r²SCAN predicts that alpha-quartz silica has a pressure dependence ∂νi/∂P of the highest-frequency vibration of -3.4 cm-1/GPa, a mode Grüneisen parameter γ of the highest optical phonon of -0.11, a lowest mode Grüneisen parameter γi, excluding modes below 50 cm-1 of -0.52 and a volumetric elastic modulus of 39 GPa. In the lab, it shows a bulk modulus of 38 GPa (α-quartz).

r2SCAN+rVV10 predicts that tetragonal SrBi in No. 123 has a worst-axis ρ0λ of 29.1 ×10⁻¹⁶ Ω m².

r²SCAN predicts that D019 WIr3 has a lowest E_f (antisite pair) of 1.57 eV.

r2SCAN+rVV10 gives rhombohedral SrCaPdZn in No. 160 a strontium electric field gradient (Vzz) of -1.22 ×10²¹ V/m², an asymmetry parameter η of the Sr EFG tensor of 0.00, a Sr NQCC (absolute value) of 8.99 MHz, a position of the highest-frequency peak in the strontium NQR spectrum of 1.50 MHz, a calcium electric field gradient (Vzz) of 0.23 ×10²¹ V/m² and an asymmetry parameter η of the Ca EFG tensor of 0.00.

r²SCAN gives the (100) surface plane of monoclinic Ba(BF4)2 (barium tetrafluoroborate) in No. 12 (F termination above B) a specific surface energy of 0.29 J m-2.

r²SCAN predicts that tetragonal Mg2Ni5GeB2 in No. 127 has a colour parameter L* of 77, an a* value of 0.00, a color parameter b* of 4 and a chroma C* of 4.

r2SCAN+rVV10 shifted to the HSE06 gap predicts that rhombohedral Na4SrAs2 in No. 166 has a computed absorption threshold measured from the band-gap energy of 0.10 eV, a threshold energy for direct absorption of 10 per micrometer of 2.30 eV, an α at 589 nm (direct transitions only) of 7.9 per μm and an ideal solar cell efficiency η (thickness L = 0.5 μm, direct absorption) of 29.8 %.

r²SCAN gives hexagonal TiTaAlN in No. 187 a modulus of rigidity of 117 GPa, an E of 294 GPa, a Poisson's ratio ν of 0.25, a crystallographic density Dx of 8.35 g/cm³, an incompressibility K of 196 GPa and an elastic anisotropy (universal index) of 0.17.

r2SCAN shifted to the HSE06 gap gives orthorhombic Zr2O(PO4)2 (zirconium oxide phosphate) in No. 64 a static refractive index n(0) of 1.76, a high-frequency dielectric constant of 3.11, an index of refraction n for 589 nm light of 1.79, a birefringence in the long-wavelength limit of 0.135, an optical anisotropy Δn (589 nm) of 0.147 and a constringence of 45.

r²SCAN gives orthorhombic Nb2PtAu in No. 65 a worst-axis ρ0λ of 12.4 ×10⁻¹⁶ Ω m².

PBEsol predicts that orthorhombic Hf2WSi6 in No. 21 has a density of states N(E) averaged over approximately EF ± 0.2 eV of 0.227 states/eV per atom, a Hill shear modulus of 132.8 GPa, a Young's modulus (Voigt–Reuss–Hill average) of 316.8 GPa, a ν_VRH of 0.193, a longitudinal wave velocity of the polycrystalline aggregate of 6.286 km s⁻¹ and a transverse wave speed cT in a polycrystalline solid of 3.877 km s⁻¹.

RPBE gives orthorhombic HgSO4 (mercuric sulfate) in No. 31 (remark: it relaxed far from the starting structure) a ΔEf of -0.82 eV/atom. Measurements on it find a formation enthalpy of -707.4 kJ/mol (powder, standard thermochemical table).